Calculations on c-Si with HSEsol yield a theoretical bandgap of 1.0 eV. Measurements on it find a band gap of 1.09 eV (300 K, thermal gap).

Calculations on Dy3GaS6 (space group Cmc21) with HSE (remark: 4f levels left out) yield a theoretical bandgap of 3.0 eV. Measurements on Dy3GaS6 (Cmc21) find a band gap of 2.8 eV (powder, optical absorption edge).

Calculations on CaYBiS4 (space group P2/m) with HSE yield a theoretical bandgap of 1.8 eV.

Calculations on V<sub>3</sub>Nb<sub>3</sub>Pt<sub>2</sub> (space group Pmm2) with r²SCAN yield a theoretical bandgap of 0.0 eV.

Calculations on Bi<sub>14</sub>O<sub>20</sub>(SeO<sub>4</sub>) (space group P1) with HSE yield a theoretical bandgap of 3.8 eV.

With r²SCAN, we obtain for Cs<sub>2</sub>NaP<sub>3</sub>O<sub>9</sub> (space group P2<sub>1</sub>3) a theoretical bandgap of 5.9 eV.

Calculations on Cu2ZnSiS4 (space group Pc) (+1% uniaxial strain along [100]) with GGA-PBEsol yield a theoretical bandgap of 1.6 eV. In the lab, unstrained Cu2ZnSiS4 (wurtz-stannite, Pmn21) shows a band gap of 2.99 eV (indirect, E perpendicular to c, extrapolated to 0 K).

Calculations on Ni<sub>2</sub>Pd<sub>4</sub>Pt<sub>3</sub> (space group C2/m) with HSE yield a theoretical bandgap of 0.0 eV.

Calculations on TiNbFe (space group Imma) with GGA-PBEsol yield a theoretical bandgap of 0.0 eV.

With HSE, we obtain for CdGeAsSb (space group Cc) (-1% isotropic strain within the (100) plane) a theoretical bandgap of 0.4 eV.

Calculations on Ca<sub>4</sub>SnBi<sub>2</sub> (space group C2/m) with r²SCAN+rVV10 yield a theoretical bandgap of 0.0 eV.

Calculations on VSb<sub>3</sub>(PO<sub>4</sub>)<sub>6</sub> (space group R3) with r²SCAN+U yield a theoretical bandgap of 1.7 eV.

Calculations on Zr<sub>2</sub>Al<sub>4</sub>C<sub>5</sub> (space group R-3m) with HSE yield a theoretical bandgap of 0.0 eV.

With AM05, we obtain for Y<sub>3</sub>In<sub>2</sub>N<sub>5</sub> (space group Immm) a theoretical bandgap of 0.8 eV.

With HSE03, we obtain for the (100) surface of Ti2IrGe2 (space group P4/mnc) (6.4 Å film) a theoretical bandgap of 0.0 eV.

With GGA-PBEsol, we obtain for inverse spinel Mg<sub>2</sub>TiO<sub>4</sub> (space group Imma) a theoretical bandgap of 2.7 eV.

With r²SCAN, we obtain for YSiSe3 (space group P21/c) a theoretical bandgap of 2.2 eV.

Calculations on ZrIrPdGa (space group F-43m) with HSE yield a theoretical bandgap of 0.0 eV.

With DD-RSH-CAM with spin-orbit coupling, we obtain for beta-NbON a theoretical bandgap of 2.8 eV. Measurements on NbON (P21/c) find a band gap of 2.1 eV (film).

Calculations on AlSi6As (space group R3m) with HSE yield a theoretical bandgap of 0.4 eV.

Calculations on CsBa<sub>2</sub>PaS<sub>5</sub> (space group Immm) with HSE yield a theoretical bandgap of 2.6 eV.

Calculations on ordered Hg<sub>0.25</sub>Cd<sub>0.75</sub>S (space group Pmn2<sub>1</sub>) with GW (G0W0@r²SCAN) yield a theoretical bandgap of 1.9 eV.

Calculations on Ga<sub>2</sub>Al<sub>2</sub>N<sub>3</sub>P (space group P3m1) (uniaxially strained by +2.4% along [1-100], zero transverse strain) with HSE yield a theoretical bandgap of 0.0 eV.

Calculations on D022 VAl<sub>3</sub> (space group I4/mmm) (+1% isotropic strain within the (110) plane) with HSE yield a theoretical bandgap of 0.0 eV.

With HSE, we obtain for NaTl<sub>3</sub>Np<sub>2</sub>S<sub>6</sub> (space group C2/m) a theoretical bandgap of 1.5 eV.

Calculations on C<sub>15</sub>H<sub>19</sub>CuN<sub>3</sub>O<sub>2</sub> (space group P-1) with HSE yield a theoretical bandgap of 2.8 eV.

With HSE, we obtain for C16H28CuN2O10S4 (space group P-1) a theoretical bandgap of 1.6 eV.

Calculations on SrPtIr2O6 (space group Cmmm) with r²SCAN yield a theoretical bandgap of 0.0 eV.

Calculations on NpPO4 (space group P21/c) with HSE yield a theoretical bandgap of 3.9 eV.

Calculations on Rb3NiH6 (space group Fm-3m) with BLYP yield a theoretical bandgap of 0.0 eV.

Calculations on Ga<sub>2</sub>Te<sub>5</sub> (space group Cmc2<sub>1</sub>) with HSE yield a theoretical bandgap of 1.2 eV. Measurements on Ga2Te5 (I4/m) find a smallest direct gap of 1.36 eV (film, optical absorption corrected for scattering).

With HSE, we obtain for Cd2OSe (space group Cmc21) a theoretical bandgap of 0.3 eV.